compound	space group	case	experimental value	theory	result
IrPS	Pca2₁	-	IrPS (pyrite type): density 9.4 g/cm³ (298 K, X-ray density)	GGA-PBE	density 9.19 g/cm³; energy above competing phases -182 meV/atom; cohesive energy 5.39 eV/atom
NbS₂F₂	P1̄	-	-	r2SCAN+D4	net magnetic moment 0.00 μB per atom
cubic perovskite potassium tantalum oxide	-	-	shear modulus 124 GPa, Young's modulus 316 GPa, C11 431 GPa (cubic, single crystal, 298 K), C12 102.7 GPa (cubic perovskite, single crystal, Brillouin scattering), C44 107.1 GPa	GGA-PBEsol	shear modulus (Hill average) 129.0 GPa; Young's modulus (Hill average) 319.6 GPa; elastic constant C11 455.7 GPa; elastic constant C12 78.10 GPa; elastic constant C44 99.50 GPa
Ca₂ZnN₂	I4/mmm	-	-	r2SCAN+rVV10	net magnetic moment 0.00 μB per atom
Tl₂MnSe₄	I4̄c2	-	-	r²SCAN	largest atomic moment 4.22 μB; magnetisation 0.00 T; lead of parallel spins over the best other order -35 meV per magnetic atom
HgBr2	P-3m1	-	HgBr2 (Cmc21): cohesive energy 109.1 kcal/mol (298 K); HgBr2 (rhombic, Cmc21): density 6.05 g/cm³	r2SCAN+rVV10	density 6.80 g/cm³; energy above competing phases 19 meV/atom; cohesive energy 1.76 eV/atom
GdFeO3-type erbium aluminate	-	-	static permittivity 16 (perovskite, ceramic, at microwave frequency)	r²SCAN	static dielectric constant 15.8
ZrSnS₄	I4̄	-	-	HSE03	computed smallest direct gap 2.353 eV
iron sesquioxide	C2/c	-	Fe2O3 (hematite, R-3c): density 5.26 g/cm³ (from specific gravity)	r2SCAN+U+rVV10	density 4.84 g/cm³; energy above competing phases 57 meV/atom
HgSbO₃	P3̄1m	-	-	an independent-particle absorption spectrum (r2SCAN, shifted to HSE06's gap)	birefringence at 589 nm 0.639; refractive index at 589 nm 2.21; computed height of the onset of absorption above the band gap 0.25 eV
TiMo₃	P2/m	lattice fixed to that of WMo₃	-	GGA-PBEsol	resistivity at 300 K 11.2 μΩ cm
hexagonal lanthanum oxysulfide	-	+2.4% (0001) biaxial strain	unstrained La2O2S (P-3m1): volume 19.70 Å³/atom (diffraction)	LAK	volume 21.0 Å³ per atom
Cs₂BiF₅	P4/mmm	-	-	r2SCAN+rVV10	density 4.68 g/cm³; energy above competing phases 104 meV/atom; cohesive energy 3.83 eV/atom
B2 CoAl	Pm-3m	-	formation enthalpy -26.4 kcal/mol, or -0.572 eV/atom (298 K)	GGA-PBE	formation energy -0.61 eV per atom
IrPt	P6̄m2	m/n superlattice, m = 1, n = 1	-	GGA-PBEsol	density of states within about 0.4 eV of the Fermi level 1.560 states/eV per atom
MgIn₂Te₃	Immm	-	-	r2SCAN+rVV10	density 6.16 g/cm³; energy above competing phases 62 meV/atom; cohesive energy 3.01 eV/atom; states at Fermi level 0.29 per eV per atom